At the r2SCAN+rVV10 level, rhombohedral Sr$_2$PdAl (R3m) shows an E_above_hull of 33 meV atom⁻¹, an atomisation energy per atom of 3.49 eV per atom and a density of 3.80 g cm⁻³.
According to r2SCAN+rVV10, triclinic C$_{13}$H$_{10}$INO$_4$ (P$\bar{1}$) has an E_above_hull of 271 meV atom⁻¹, an atomisation energy per atom of 5.11 eV per atom, a density of 2.02 g cm⁻³ and a spin-orbit-corrected formation energy per atom of -0.235 eV per atom.
When Pb5As3O9Cl (P63/m) is measured, the density is 7.265 g/cm³ (finnemanite, measured specific gravity). According to r²SCAN, Pb5As3O9Cl (P63/m) has an E_above_hull of 0.0 meV atom⁻¹, an atomisation energy per atom of 4.12 eV per atom, a density of 7.24 g cm⁻³ and a spin-orbit-corrected formation energy per atom of -1.280 eV per atom.
At the r2SCAN+rVV10 level, TlIn5Br6 (C2/m) shows an E_above_hull of 69 meV atom⁻¹, an atomisation energy per atom of 2.75 eV per atom, a density of 4.93 g cm⁻³ and a spin-orbit-corrected formation energy per atom of -0.686 eV per atom.
According to r²SCAN, triclinic Sr$_4$MnN$_4$ (P$\bar{1}$) has an E_above_hull of 78 meV atom⁻¹, an atomisation energy per atom of 4.06 eV per atom and a density of 4.45 g cm⁻³.
At the r2SCAN+rVV10 level, triclinic C$_7$H$_7$NO$_3$ (P$\bar{1}$) shows an E_above_hull of 243 meV atom⁻¹, an atomisation energy per atom of 4.99 eV per atom and a density of 1.50 g cm⁻³.
According to r2SCAN+rVV10, orthorhombic KTl$_2$Sn$_2$Br$_7$ (Imm2) has an E_above_hull of 81 meV atom⁻¹, an atomisation energy per atom of 2.91 eV per atom, a density of 4.59 g cm⁻³ and a spin-orbit-corrected formation energy per atom of -0.968 eV per atom.
According to r2SCAN+U, Ba2CaCuCr2F14 (C2/c) has an E_above_hull of 0.0 meV atom⁻¹ and a density of 4.60 g cm⁻³.
In the lab, HfO2 (P21/c) shows a formation enthalpy of -1145 kJ/mol (298 K, Barin thermochemical tables). In the lab, HfO2 (monoclinic, P21/c) shows a cohesive energy of 7.6959 eV per atom (0 K). In the lab, HfO2 (phase not stated) shows a density of 10 g/cm³. According to r²SCAN, orthorhombic HfO$_2$ (Pbcn) has an E_above_hull of 27 meV atom⁻¹, an atomisation energy per atom of 7.79 eV per atom, a density of 9.51 g cm⁻³ and a spin-orbit-corrected formation energy per atom of -3.771 eV per atom.
According to r²SCAN, monoclinic Li$_4$PbGeO$_6$ (C2) has an E_above_hull of 24 meV atom⁻¹, an atomisation energy per atom of 4.34 eV per atom, a density of 5.74 g cm⁻³ and a spin-orbit-corrected formation energy per atom of -1.815 eV per atom.
According to r2SCAN+rVV10, monoclinic NaLiAc$_2$Te$_4$ (P2/m) has an E_above_hull of 45 meV atom⁻¹, an atomisation energy per atom of 4.17 eV per atom, a density of 5.89 g cm⁻³ and a spin-orbit-corrected formation energy per atom of -1.605 eV per atom.
According to r2SCAN+rVV10, TlCrGeSe3 (P21/m) has an E_above_hull of 13 meV atom⁻¹, an atomisation energy per atom of 3.61 eV per atom, a density of 6.35 g cm⁻³ and a spin-orbit-corrected formation energy per atom of -0.539 eV per atom.